DFT results

Task: estimate the r2SCANh result for In5P3As2 [No. 160].
Answer: computed lowest direct band-gap energy E_dir 0.994 eV
In experiments on In5P3As2 (alloy, F-43m), the band gap is 0.93 eV (film, 4 K, photoluminescence).

Q: What does HSE06 give for SnTiSc2O7 [No. 8]?
A: The computed lowest direct band-gap energy E_dir is 6.032 eV.

Q: What does HSE06 give for AlGa4As5 [No. 160] (at the lattice parameters of Ga4AlP5)?
A: The computed lowest direct band-gap energy E_dir is 2.347 eV.
Experimentally, Al0.2Ga0.8As (alloy, F-43m) has a band gap of 1.76 eV (film, low temperature, -400 mV bias, photocurrent onset).

Q: What does HLE16 give for Al2In5As7 [No. 160] (at the lattice parameters of In5Al2P7)?
A: The computed lowest direct band-gap energy E_dir is 1.091 eV.

Task: estimate the evGW0@PBEsol result for C2Cl4S2 [P21/c] (at 6 GPa).
Answer: computed lowest direct band-gap energy E_dir 4.675 eV

Task: estimate the HSE06@PBE result for AlIn3P3As [No. 8] ((010) in-plane biaxial strain of +1.2%).
Answer: computed lowest direct band-gap energy E_dir 1.386 eV

Task: estimate the PBEsol result for Cs2SiP2 [No. 72] (at the lattice parameters of Cs2GeP2).
Answer: computed lowest direct band-gap energy E_dir 1.647 eV

Q: What does HSE06 give for Cd2Hg3S3Se2 [Imm2] (-1.2% biaxial strain in the (001) plane)?
A: The computed lowest direct band-gap energy E_dir is 0.706 eV, the strain energy is 1.192 meV atom⁻¹ and the mean biaxial stress (tension positive) is -0.589 GPa.

Q: What does HSE06@PBE give for Cs2Te3 [No. 36] (+1% uniaxial deformation along [100])?
A: The computed lowest direct band-gap energy E_dir is 1.143 eV.

Task: estimate the GW (G₀W₀@HSE06) result for Ag3AsO4 [No. 161] (-0.5% uniaxial deformation along [11-20]).
Answer: computed lowest direct band-gap energy E_dir 1.934 eV
Measurements on unstrained Ag3AsO4 (P-43n) find a band gap of 1.55 eV (powder, diffuse reflectance).

Q: What does HSE06 give for NaO [No. 187]?
A: The computed lowest direct band-gap energy E_dir is 3.835 eV.

Task: estimate the HSE12s result for CdCu2GeSSe3 [No. 8] (pressure: 4 GPa).
Answer: computed lowest direct band-gap energy E_dir 1.406 eV